Be-doped SiGe (10% Ge, [Be] = 10^20.2 cm⁻³) grown at 850 °C by HSE (25% exact exchange in Si, 33% in Ge) defect energies with mass action (remark: in holes, at the solubility limit) -> log10 of the doping limit in cm⁻³ 15.19
CaBeSiO4 [#82] by r²SCAN -> computed smallest direct gap 6.20 eV
Sr3CdZn5O9 [#9] by r²SCAN -> atomic volume 15 Å³/atom
Zr3MnOs2 [#123] by r²SCAN -> atomic volume 18 Å³/atom
NaHgCl3 [Pnma] by HSE06 -> computed smallest direct gap 4.00 eV
CSi5 [I-4m2] by PBEsol -> bulk elastic modulus 114 GPa
Lu2NiSn6 [#65] by r²SCAN -> atomic volume 23 Å³/atom [experiment: volume = 23.24 Å³/atom (diffraction)]
CaTiOF4 [#7] by HSE06 -> computed E_gap 5.7 eV
WMo2Ru [Fm-3m] by PBEsol -> lowest zone-center optical phonon frequency (negative if imaginary) -56.47 cm-1
B1 lithium chloride, (110)-plane biaxial strain: +3% by r²SCAN -> direction-averaged in-plane stress σip (positive for tension) 2.267 GPa
LiLaSb2 [#11] by r²SCAN -> crystallographic density Dx 5.99 g cm⁻³, density of states at the Fermi energy 0.123 per eV per atom
Li5CuSbAs [#51] by r2SCAN+rVV10 -> atomic volume 17 Å³/atom
hR3-calcium disilicide by PBEsol -> density of states within about 0.2 eV of the Fermi energy 0.286 states/eV per atom, mean carrier speed at the Fermi energy 4.050 10⁵ m/s, G_VRH 48.02 GPa, polycrystalline Young's modulus (Hill) 115.7 GPa, second-order elastic constant C11 134.2 GPa, second-order elastic constant C12 41.00 GPa
Ba2FeSnO6 [#47] by PBEsol -> crystallographic density Dx 6.881 g cm⁻³, mean nearest-neighbour (NN) spacing 2.116 angstrom, lattice parameter a 4.045 angstrom, length of lattice vector b 7.979 angstrom, unit cell dimension c 8.152 angstrom, d_min(Sn–any atom) 2.023 angstrom
InBNSb [R3m] by SCAN -> atomic volume 17 Å³/atom
BaV2OF6 [#9] by r²SCAN -> maximum local moment m_max 1.79 μB, spontaneous magnetization 0.35 T, spin polarization ratio at the Fermi energy (absolute value) 100 %, energy by which FM order is favored over the best competing order 4.3 meV per magnetic atom
Gd2LuPt2 [P4/mbm] by r²SCAN -> crystallographic density Dx 12.37 g cm⁻³, formation energy with respect to competing phases 34 meV/atom, cohesive energy per atom 5.83 eV/atom, density of states at the Fermi energy 0.53 per eV per atom
Y4CdCl12 [C2/m] by HSE06 -> computed smallest direct gap 1.84 eV
CuAu-ordered InGaSb2 by PBE -> lowest zone-center optical phonon frequency (negative if imaginary) 42.53 cm-1
CsLiPdBr6 [#216] by r2SCAN+rVV10 -> magnetic moment per atom 0.0 μB/atom
lithium cobalt phosphate (LiCoPO4) [#122] by r2SCAN+U -> crystallographic density Dx 4.17 g cm⁻³, formation energy with respect to competing phases 85 meV/atom
SnSi5 [#119] by GFN1-xTB (tight binding) (remark: doubtful: it relaxed to a cell whose proportions differ from the given one's by over 8%) -> largest normal-mode wavenumber at the simulation cell's Brillouin-zone center 367.2 cm-1, enthalpy of mixing ΔH_mix with respect to pure I41/amd tin and I41/amd silicon 26.12 meV/atom
Sr2LaVO6 [Cmc21] by PBE -> crystallographic density Dx 4.55 g cm⁻³, formation energy with respect to competing phases -15 meV/atom, cohesive energy per atom 6.17 eV/atom
GdAcIr3Ga [R3m] by r²SCAN (remark: the magnetic order is undecided) -> maximum local moment m_max 7.04 μB, spontaneous magnetization 0.72 T, spin polarization ratio at the Fermi energy (absolute value) 8 %, energy by which FM order is favored over the best competing order 0.0 meV per magnetic atom
Li2NiCoO4 [#13] by harmonic phonons (r2SCAN+U, with PBEsol+U's Born charges) -> lowest optical phonon frequency at Γ from r2SCAN+U (negative if imaginary) 119 cm-1, max. phonon frequency at q = 0 (r2SCAN+U, without NAC) 656 cm-1, lowest phonon frequency at cell-doubling wave vectors (r2SCAN+U, negative if imaginary) 66 cm-1, imaginary soft-mode frequency from r2SCAN with a Hubbard U correction (most negative value, 0 if none) 0 cm-1, phonon ω_max (r2SCAN+U) 667 cm-1, average vibrational frequency from r2SCAN with a Hubbard U correction 406 cm-1
potassium tetrabromopalladate (K2PdBr4) [#123], [001] axis strained by +3%, remaining dimensions unchanged by LDA (remark: doubtful) -> hole conductivity effective mass (directional harmonic mean) 2.763 m0
W2RuAl5 [P4/mmm] by MACE-MPA-0 (machine-learned potential) -> lowest zone-center optical phonon frequency (negative if imaginary) -83.31 cm-1
BaPb3 [R-3m] by r²SCAN -> crystallographic density Dx 9.20 g cm⁻³, cohesive energy per atom 3.12 eV/atom, density of states at the Fermi energy 0.49 per eV per atom [experiment: density = 9.62 g/cm³ (Mg3In type, single crystal, X-ray density, single-crystal X-ray diffraction)]
AlB2-type magnesium diboride, under 20 GPa by r²SCAN -> lowest zone-center optical phonon frequency (negative if imaginary) 411.6 cm-1, e-ph resistivity at room temperature (I ∥ ab) 4.198 uOhm cm, 300 K lattice-scattering resistivity along c 3.904 uOhm cm, electron-phonon coupling strength λ 0.539, electron MFP at room temperature 26.36 nm [experiment: MgB2 (AlB2 type, P6/mmm) at ambient pressure: resistivity = 10 μΩ cm (300 K, clean sample); MgB2 (P6/mmm) at ambient pressure: resistivity = 9.6 μΩ cm (polycrystal, 300 K), electron–phonon coupling constant = 0.89 (polycrystal, 87.7% dense, by McMillan's formula, McMillan formula with Tc = 39 K)]
TlFeF4 [#15] by r2SCAN+U -> maximum local moment m_max 4.03 μB, spontaneous magnetization 0.00 T, energy by which FM order is favored over the best competing order -75 meV per magnetic atom
CsTl3F4 [#26] by r²SCAN -> magnetic moment per atom 0.0 μB/atom
Na2BaSn [#59] by r²SCAN -> crystallographic density Dx 3.48 g cm⁻³, formation energy with respect to competing phases 7 meV/atom, cohesive energy per atom 2.30 eV/atom